First-principles data

YCoSn in Pnma, (100) surface, 7.2 Å film by PBEsol+DMFT -> Sommerfeld parameter γ 4.440 mJ/(mol K²)
TlAgAuS2 in P2/c by r2SCAN meta-GGA -> distance to the convex hull 65 meV/atom, energy of cohesion 3.05 eV/atom, density of states at the Fermi energy 0.43 per eV per atom, bare Sommerfeld coefficient 5.05 mJ/(mol K²), density 8.06 g/cm^3, formation energy E_f calculated with spin–orbit coupling (SOC) -0.163 eV/atom
Ca2O2F2 in C2/m by r2SCAN meta-GGA -> Cv (T = 50 K) 12.0 J/(mol K), Cv (T = 100 K) 52.8 J/(mol K), Cv (T = 200 K) 105.0 J/(mol K), Cv (T = 298 K) 124.8 J/(mol K), Cv (T = 600 K) 142.2 J/(mol K), Cv (T = 1000 K) 147.0 J/(mol K)
CaZrPt2As2 in P63/mmc by r2SCAN meta-GGA -> distance to the convex hull 35 meV/atom, energy of cohesion 5.29 eV/atom, density of states at the Fermi energy 0.38 per eV per atom, bare Sommerfeld coefficient 5.40 mJ/(mol K²), density 9.40 g/cm^3, formation energy E_f calculated with spin–orbit coupling (SOC) -1.131 eV/atom
ZnFeRhO4 in Imma by r2SCAN+U -> Cv (T = 50 K) 15.4 J/(mol K), Cv (T = 100 K) 48.3 J/(mol K), Cv (T = 200 K) 102.2 J/(mol K), Cv (T = 298 K) 132.3 J/(mol K), Cv (T = 600 K) 161.7 J/(mol K), Cv (T = 1000 K) 170.1 J/(mol K)
lanthanum monogermanide (LaGe) in Pnma by r2SCAN meta-GGA -> distance to the convex hull 14 meV/atom, energy of cohesion 4.83 eV/atom, density of states at the Fermi energy 0.74 per eV per atom, bare Sommerfeld coefficient 3.50 mJ/(mol K²), density 6.51 g/cm^3 [experimental value: Sommerfeld coefficient 5 mJ/(mol K²) (from the heat capacity, on a single crystal)]
(10-10)-oriented intermetallic ZrNi2Sn surface in P63/mmc, film 3.7 angstroms in thickness by PBEsol+DMFT -> Sommerfeld parameter γ 6.376 mJ/(mol K²)
Ca3Al2N4 in C2/c by r2SCAN meta-GGA -> Cv (T = 50 K) 16.2 J/(mol K), Cv (T = 100 K) 59.4 J/(mol K), Cv (T = 200 K) 129.6 J/(mol K), Cv (T = 298 K) 167.4 J/(mol K), Cv (T = 600 K) 207.0 J/(mol K), Cv (T = 1000 K) 217.8 J/(mol K)
intermetallic Zr2Zn3Sn in Fmmm by r2SCAN meta-GGA -> distance to the convex hull 27 meV/atom, energy of cohesion 3.57 eV/atom, density of states at the Fermi energy 0.35 per eV per atom, bare Sommerfeld coefficient 4.92 mJ/(mol K²), density 7.54 g/cm^3, formation energy E_f calculated with spin–orbit coupling (SOC) -0.396 eV/atom
CaNi6As4 (calcium nickel arsenide) in P-6m2 by r2SCAN meta-GGA -> distance to the convex hull 61 meV/atom, energy of cohesion 4.21 eV/atom, density of states at the Fermi energy 0.51 per eV per atom, bare Sommerfeld coefficient 13.2 mJ/(mol K²), density 7.64 g/cm^3
Ta2Cr2C3 in C2/m by r2SCAN+DMFT at 600 K with a fixed double counting -> relative DMFT spectral weight of the magnetic ions at the poorer gap edge (taken as 0 for no gap or a gap set by a wide band) 0.00 %, electronic heat capacity coefficient by DMFT 10.22 mJ/(mol K²)
InNi2Se2S in Cc by r2SCAN meta-GGA -> distance to the convex hull 81 meV/atom, energy of cohesion 3.73 eV/atom, density of states at the Fermi energy 0.14 per eV per atom, bare Sommerfeld coefficient 1.98 mJ/(mol K²), density 5.50 g/cm^3
Ba2SnS4 (barium tin sulfide) in P21/c by r2SCAN, harmonic, at constant volume -> C_V(298 K) from r2SCAN harmonic phonons 163.1 J/(mol K)
ScInN2 (scandium indium nitride) in P4/nmm by DFT (PBEsol) -> softest optical mode frequency at q = 0 (negative if unstable) 114.0 cm⁻¹, directionally averaged linear coefficient of thermal expansion (CTE) at 300 K 9.196 10⁻⁶/K, in-plane (⊥ c) coefficient of linear thermal expansion at 300 K 9.487 10⁻⁶/K, linear thermal expansivity along c at 300 K 8.614 10⁻⁶/K, Grüneisen γ(300 K) 1.912, heat capacity C_p at 300 K 81.72 J/(mol K)
BaAu2S2 (barium gold sulfide) in I41/amd by r2SCAN+rVV10 -> equilibrium volume at 300 K 26.55 A^3/atom, density at 300 K 7.45 g/cm^3, static-lattice bulk modulus 40 GPa, bulk modulus at 0 K 40 GPa, bulk modulus at 300 K 39 GPa, heat capacity at constant pressure (T = 300 K) 117.5 J/(mol K) [experimental value: volume 26.10 Å³/atom (293 K, diffraction)]
nickel(II) hexafluoroantimonate (NiSb2F12) in P-1 by r2SCAN+U+rVV10 -> phonon entropy at 50 K 32 J/(mol K), phonon entropy at 100 K 102 J/(mol K), phonon entropy at 200 K 240 J/(mol K), phonon entropy at 298 K 350 J/(mol K), phonon entropy at 600 K 580 J/(mol K), phonon entropy at 1000 K 764 J/(mol K)